First-principles data

K3Y2InS6 (space group C2/m) was studied in r2SCAN, where its r2SCAN band gap without spin-orbit coupling equals 2.42 eV.
Within r2SCAN, Cs3Br2Cl (space group Immm) is found to have a r2SCAN band gap without spin-orbit coupling of 5.05 eV.
Na2HfSi4O11 (space group C2/c) was studied in r2SCAN, where its r2SCAN band gap without spin-orbit coupling equals 5.33 eV.
Within r2SCAN, CuInI3Br (space group P1) is found to have a r2SCAN band gap without spin-orbit coupling of 1.57 eV.
CsRb2CuO2 (space group Pnnm) was studied in r2SCAN, where its r2SCAN band gap without spin-orbit coupling equals 1.91 eV.
Sb2Te3 (space group C2/m) was studied in r2SCAN, where its r2SCAN band gap without spin-orbit coupling equals 0.35 eV. Experiment gives Sb2Te3 (R-3m) a band gap of 0.28 eV.
Within r2SCAN, Li4ZrF8 (space group Pnma) is found to have a r2SCAN band gap without spin-orbit coupling of 6.95 eV.